Computed values

We ran DFT (PBEsol) on Zr6InBi [Pm-3] and found that its computed band gap is 0.0 eV.

When Ca2AgAuSb2 [Pm] is calculated with hybrid DFT (HSE06), the computed band gap is 0.1 eV.

When Sr4ZrN4 [P-1] is calculated with hybrid DFT (HSE06), the computed band gap is 1.8 eV.

We ran hybrid DFT (HSE06) on CuAgGa2Se4 [I-4] and found that its computed band gap is 1.4 eV.

We ran r²SCANh on alpha-Cs3Sb2Cl9 [P321] (using the r2SCAN-rVV10 relaxed structure) and found that its computed band gap is 3.0 eV. Experiment gives Cs3Sb2Cl9 (P321) an optical gap of 2.86 eV (single crystal, 295 K, UV-vis absorption edge).

When Rh3IrAl4 [P4/mmm] (under 10 GPa) is calculated with HSE12s, the computed band gap is 0.0 eV.

We ran r²SCAN+rVV10 on Cu2BeSiTe4 [I-4] and found that its computed band gap is 0.8 eV.

When CsNa2Sn3Sb3 [P3m1] is calculated with r²SCAN+rVV10, the computed band gap is 0.2 eV.

We ran r²SCAN+U on Pd2VF7 [P42/mnm] and found that its computed band gap is 0.5 eV.

We ran rVV10 on C10H8N2 [P21/c] (under 4.5 GPa) and found that its computed band gap is 2.7 eV.

We ran hybrid DFT (HSE06) on GeSeS [P21/c] and found that its computed band gap is 2.6 eV.

We ran HSE12 on Pb3Ge2Sn [P3m1] and found that its computed band gap is 0.0 eV.